Computed values

| compound | symmetry | case | functional | remark | result | experiment |
|---|---|---|---|---|---|---|
| ZnGa2O4(001) (spinel type) covered by Al(111) | - | - | r²SCAN+rVV10 | this method failed its lab check | work of separation 1.20 J/m²; work of adhesion (at most twice the metal's surface energy) 1.20 J/m²; contact angle 81 degrees | - |
| Sb2SeS2 | R-3m | - | HSE06 | - | theoretical layer band gap 1.23 eV | - |
| Ba3YRh2O9 | P-3m1 | - | r2SCAN | - | mean Bader charge (Ba) 1.59 e; mean Bader charge (Y) 2.17 e; mean Bader charge (Rh) 1.72 e; mean Bader charge (O) -1.15 e | - |
| CaFeTi2O6 | P4_2/nmc | - | r²SCAN+U | - | magnetisation 0.44 T | - |
| PtAu2F8 | P-1 | at 300 K | r²SCAN+rVV10 | - | lattice thermal conductivity 1.8 W/(m K); isotopically pure lattice thermal conductivity 1.8 W/(m K); lattice thermal conductivity in 100 nm grains 1.5 W/(m K); lattice thermal diffusivity 0.70 mm²/s; isochoric heat capacity 2.51 MJ/(m³ K); heat capacity weighted anharmonic linewidth percent of frequency 4.2 | - |
| Sr3Al2P4 | C2/c | substitutional C on the P site (CP), site 8f at 0.16 0.08 0.58, in the growth that favours it most | r²SCAN with HSE06 band edges | - | formation energy with Fermi level in mid gap 1.80 eV | - |
| Ti4MoV3C4 | R3m | - | HSE06 | - | volume 11.9 Å³ per atom | - |
| Ti2MoZn | Fm-3m | - | r2SCAN | - | interband ε2 (3 eV) 23; interband ε2 (5 eV) 8.5 | - |
| SrMgCo2Si2 | P-3m1 | - | HSE06 | - | net moment 0.62 μB per atom | - |
| tellurium trioxide | P6_322 | - | r2SCAN | - | volume 11.0 Å³ per atom | TeO3 (R-3c): volume = 11.27 Å³/atom (diffraction) |
| HfIr3 | Pm-3m | - | SOGGA | - | lowest optical phonon at the zone centre (negative if imaginary) 139.9 cm⁻¹ | - |
| 15R-SiC | R3m | Ni on Si's site, site 3a at 0 0 0, in the growth that favours it most | r²SCAN with HSE06 band edges | - | formation energy with Fermi level in mid gap 4.20 eV | - |
| YGa5 | Cmmm | - | r2SCAN | - | unscreened plasma energy of free electrons 6.47 eV; least unscreened plasma energy over polarisations 5.37 eV; lowest plasmon 13.86 eV; plasmonic quality −ε1/ε2 at 633 nm 0.75; sunlight absorbed by an opaque piece 23 %; daylight through a 10 nm film 10 % | - |
| La4Pt3Te | Cmcm | - | r2SCAN | - | energy of formation -1.36 eV per atom | - |
| SnO2-ended BaSnO3(001) (cubic perovskite type) covered by Pt3Sn(111) | - | - | r²SCAN+rVV10 with HSE06 band edges | - | electron barrier 0.548 eV | - |
| eta-phase Ti4Fe2O | - | - | HSE06 | - | volume 13.3 Å³ per atom | volume = 12.82 Å³/atom (diffraction) |
| Sc4TiN4 | I4/m | - | r2SCAN | - | lattice constant a 7.016 Å; lattice constant c 4.500 Å; density 4.254 g/cm³; mean distance to the nearest neighbour 2.129 Å | - |
| Pd7InTe2 | I4/mmm | - | r2SCAN | - | energy of formation -0.38 eV per atom | - |
| BeHg3S2Se2 | Fmm2 | - | PBEsol | - | volume 23.5 Å³ per atom | - |
| ZrMnSi2 | Immm | - | r²SCAN+DMFT at 600 K with a fixed double counting | - | magnetic ions' share of the states at the poorer edge of the gap by DMFT, taken as 0 if there is no gap or a wide band sets it 0.00 % | - |
| CrHfN2 | R-3m | - | r2SCAN | - | interband ε2 (3 eV) 5.3; interband ε2 (5 eV) 7.7 | - |
| Nb3Co3Al2 | R32 | - | MACE-MPA-0 (machine-learned potential) | without LO-TO splitting | top optical phonon 297 cm⁻¹ | - |
| Na2CaNbF8 | I-4m2 | - | HSE06 | - | sizes of the largest moments within atomic spheres (Nb) 0.57 μB | - |
| TiZnSb | P4/nmm | - | r2SCAN | - | colour CIELAB (L*) 74; colour CIELAB (a*) 4; colour CIELAB (b*) -1; colour CIELAB (C*) 4 | - |